Computed values

Compound  Space group  Method  Result  experimental value
Ni3AuCu2  P6/mmm  PBEsol+DMFT  Sommerfeld coefficient γ 51.618 mJ/(mol K²)  -
Y3RhAu  P-1  r2SCAN  energy above the ground-state hull 91 meV/atom; cohesive energy per atom 4.94 eV/atom; density of states at the Fermi energy 0.70 per eV per atom; unenhanced Sommerfeld coefficient γ 8.25 mJ/(mol K²); crystal density 7.48 g/cm3; ΔHf (incl. SOC) -0.711 eV/atom  -
MgMn2(PO4)2  P-1  r2SCAN+U  phonon contribution to the entropy (T = 50 K) 12 J/(mol K); phonon contribution to the entropy (T = 100 K) 52 J/(mol K); phonon contribution to the entropy (T = 200 K) 142 J/(mol K); phonon contribution to the entropy (T = 298 K) 220 J/(mol K); phonon contribution to the entropy (T = 600 K) 396 J/(mol K); phonon contribution to the entropy (T = 1000 K) 549 J/(mol K)  -
TaNb5Sb2  P-4m2  r2SCAN  energy above the ground-state hull 1 meV/atom; cohesive energy per atom 5.98 eV/atom; density of states at the Fermi energy 0.32 per eV per atom; unenhanced Sommerfeld coefficient γ 6.08 mJ/(mol K²); crystal density 10.04 g/cm3; ΔHf (incl. SOC) -0.329 eV/atom  -
Mg6ZnGa2  C2/m  r2SCAN  energy above the ground-state hull 84 meV/atom; cohesive energy per atom 1.99 eV/atom; density of states at the Fermi energy 0.35 per eV per atom; unenhanced Sommerfeld coefficient γ 7.47 mJ/(mol K²); crystal density 3.31 g/cm3  -
FeRu3Ga4  P4/mmm  PBEsol+DMFT  Sommerfeld coefficient γ 48.552 mJ/(mol K²)  -
Nb6MnGa  Pm-3  r2SCAN  energy above the ground-state hull 0.0 meV/atom; cohesive energy per atom 5.73 eV/atom; density of states at the Fermi energy 0.62 per eV per atom; unenhanced Sommerfeld coefficient γ 11.68 mJ/(mol K²); crystal density 8.25 g/cm3  -
tetragonal lanthanum vanadate (LaVO4)  -  r2SCAN, harmonic, at constant volume  r²SCAN-calculated harmonic lattice heat capacity Cv at 298 K 112.8 J/(mol K)  -
BaPd4Ag8  I4/mmm  r2SCAN  energy above the ground-state hull 21 meV/atom; cohesive energy per atom 3.37 eV/atom; density of states at the Fermi energy 0.29 per eV per atom; unenhanced Sommerfeld coefficient γ 9.0 mJ/(mol K²); crystal density 9.73 g/cm3  -
FeRh6Pd  P4/mmm  r2SCAN  energy above the ground-state hull 63 meV/atom; cohesive energy per atom 5.19 eV/atom; density of states at the Fermi energy 1.30 per eV per atom; unenhanced Sommerfeld coefficient γ 24.48 mJ/(mol K²); crystal density 11.76 g/cm3  -
TaGaAs  P4/nmm  r2SCAN  energy above the ground-state hull 82 meV/atom; cohesive energy per atom 4.95 eV/atom; density of states at the Fermi energy 0.36 per eV per atom; unenhanced Sommerfeld coefficient γ 2.58 mJ/(mol K²); crystal density 10.69 g/cm3; ΔHf (incl. SOC) -0.390 eV/atom  -
cobalt monoboride (CoB)  Pnma  PBEsol, quasi-harmonic to first order, at constant pressure, with the electrons' part, if any  heat capacity at constant pressure at 300 K by PBEsol 36.6 J/(mol K)  heat capacity = 34.6 J/(mol K) (B27, 298 K)
YNiSi3  Cmmm  r2SCAN, quasi-harmonic to first order, at constant pressure, with the electrons' part, if any  r2SCAN-calculated heat capacity Cp at 300 K 111.5 J/(mol K)  -
Ag2PbIrBr8  P2/m  r2SCAN+rVV10  energy above the ground-state hull 25 meV/atom; cohesive energy per atom 2.93 eV/atom; density of states at the Fermi energy 0.71 per eV per atom; unenhanced Sommerfeld coefficient γ 19.9 mJ/(mol K²); crystal density 6.21 g/cm3; ΔHf (incl. SOC) -0.501 eV/atom  -
V3Cr2B6  Cmmm  r2SCAN, harmonic  DFT (r2SCAN) vibrational entropy at T = 298 K 128 J/(mol K); highest Γ-point phonon frequency without LO-TO splitting (r2SCAN) 905 cm^-1; r²SCAN minimum phonon frequency (negative if imaginary, otherwise set to 0) 0 cm^-1; r2SCAN wavenumber of the lowest Γ-point optical phonon (negative when imaginary) 169 cm^-1; average phonon frequency ⟨ω⟩ calculated with r2SCAN 490 cm^-1; vibrational zero-point energy at the r²SCAN level 91.1 meV/atom  -
Sr2NiPt  R3m  r2SCAN+rVV10  energy above the ground-state hull 56 meV/atom; cohesive energy per atom 4.18 eV/atom; density of states at the Fermi energy 0.37 per eV per atom; unenhanced Sommerfeld coefficient γ 3.44 mJ/(mol K²); crystal density 5.87 g/cm3; ΔHf (incl. SOC) -0.435 eV/atom  -
PuAl2  Fd-3m  r2SCAN  energy above the ground-state hull 0.0 meV/atom; cohesive energy per atom 3.95 eV/atom; density of states at the Fermi energy 0.64 per eV per atom; unenhanced Sommerfeld coefficient γ 4.56 mJ/(mol K²); crystal density 8.24 g/cm3; ΔHf (incl. SOC) -0.472 eV/atom  density = 8.089 g/cm³ (X-ray density), formation enthalpy = -142.3 kJ/mol (solution calorimetry)
BaAg3Ga2  P6/mmm  r2SCAN  energy above the ground-state hull 89 meV/atom; cohesive energy per atom 2.93 eV/atom; density of states at the Fermi energy 0.63 per eV per atom; unenhanced Sommerfeld coefficient γ 8.94 mJ/(mol K²); crystal density 7.53 g/cm3  -
MgP2  I4_122  PET-OMAD-S (machine-learned potential)  softest optical mode frequency at q = 0 (negative if unstable) 106.9 cm^-1; directionally averaged linear coefficient of thermal expansion (CTE) at 300 K 4.307 10⁻⁶/K; Grüneisen coefficient at a temperature of 300 K 0.347; isobaric heat capacity at 300 K 64.74 J/(mol K); third-law entropy at 298.15 K 76.08 J/(mol K)  -
ordered CaZn2Sn0.5Ge1.5  P-4m2  r2SCAN  energy above the ground-state hull 38 meV/atom; cohesive energy per atom 2.85 eV/atom; density of states at the Fermi energy 0.15 per eV per atom; unenhanced Sommerfeld coefficient γ 1.80 mJ/(mol K²); crystal density 5.59 g/cm3; ΔHf (incl. SOC) -0.354 eV/atom  -
baryte (barium sulfate) (BaSO4)  -  r2SCAN  phonon contribution to the entropy (T = 50 K) 16.8 J/(mol K); phonon contribution to the entropy (T = 100 K) 48.0 J/(mol K); phonon contribution to the entropy (T = 200 K) 96.6 J/(mol K); phonon contribution to the entropy (T = 298 K) 133.8 J/(mol K); phonon contribution to the entropy (T = 600 K) 214.8 J/(mol K); phonon contribution to the entropy (T = 1000 K) 284.4 J/(mol K)  standard entropy = 132.2 J/(mol K) (298.15 K, evaluated compilation)
Li2BeMo2Si3N8  P6_3/mmc  r2SCAN+rVV10, quasi-harmonic to first order, at constant pressure, with the electrons' part, if any  r2SCAN-calculated heat capacity Cp at 300 K 240 J/(mol K)  -
TmCo5P3  Pnma  r2SCAN  energy above the ground-state hull 0.0 meV/atom; density of states at the Fermi energy 0.38 per eV per atom; unenhanced Sommerfeld coefficient γ 8.10 mJ/(mol K²); crystal density 8.66 g/cm3; total mag. moment w/o 4f contribution 0.00 μB per formula unit  -
Mg2In6Sn  P-1  r2SCAN  cohesive energy per atom 2.39 eV/atom; density of states at the Fermi energy 0.40 per eV per atom; unenhanced Sommerfeld coefficient γ 8.46 mJ/(mol K²); crystal density 6.26 g/cm3; ΔHf (incl. SOC) -0.049 eV/atom  -